Computed values

| compound | space group | system | method | remark | calculated band gap [eV] | lab value |
|---|---|---|---|---|---|---|
| zinc-blende GaAs | F-43m | at 0.5 GPa | GW (G0W0 from PBE) | - | 1.05 | GaAs (cubic, F-43m) at ambient pressure: band gap 1.42 eV (direct) |
| trigonal SbAsTe₃ | P3₁, trigonal | - | HSE06 hybrid DFT | - | 0.78 | - |
| tetragonal TiWC | I4̄m2, tetragonal | - | DFT (PBE) | - | 0.00 | - |
| monoclinic CaTe₃ | P2, monoclinic | no spin | r²SCAN+rVV10 | - | 0.58 | - |
| orthorhombic Na₃VO₄ | Pmn2₁, orthorhombic | no spin | r2SCAN meta-GGA | - | 4.48 | - |
| wurtzite SnC (101̄0) surface | - | 12.3 Å film, hydrogen-capped | PW91 | - | 1.89 | - |
| tetragonal KMn₄P₃ | P4/mmm, tetragonal | - | HSE06 hybrid DFT | - | 1.10 | - |
| α-LiAlO2 | R-3m | +1.2% biaxial strain in the (0001) plane | DFT (PBEsol) | - | 6.03 | - |
| triclinic VReO₆ | P1, triclinic | - | HSE06 hybrid DFT | - | 2.12 | - |
| CsCl-type NiAl | - | - | r2SCAN meta-GGA | - | 0.00 | band gap 0 eV (CsCl structure, metallic, no gap) |
| Sc3AlN4 | C2/m | -2.4% biaxial strain in the (001) plane, other dimensions held | DFT (PBEsol) | doubtful: the gap is so narrow that the bands may be crossed or inverted | 0.09 | - |
| alpha-Al₂O₃ | - | - | HSE06@PBE | - | 7.68 | band gap 8.8 eV |
| orthorhombic MoPt | Pmma, orthorhombic | +1.5% biaxial strain in the (010) plane | DFT (PBE) | - | 0.00 | - |
| cubic HfNiGe | F4̄3m, cubic | -2.4% biaxial strain in the (001) plane | r2SCAN meta-GGA | - | 0.64 | - |
| rhombohedral CdZnTe₂ | R3m, rhombohedral | - | HSE06@PBE | - | 1.53 | - |
| hexagonal WMoS₂Se₂ | P6̄m2, hexagonal | - | HSE06@PBE | - | 1.16 | WMoS2Se2 (alloy, P63/mmc): optical gap 1.74 eV (nanostructure, UV-Vis absorbance) |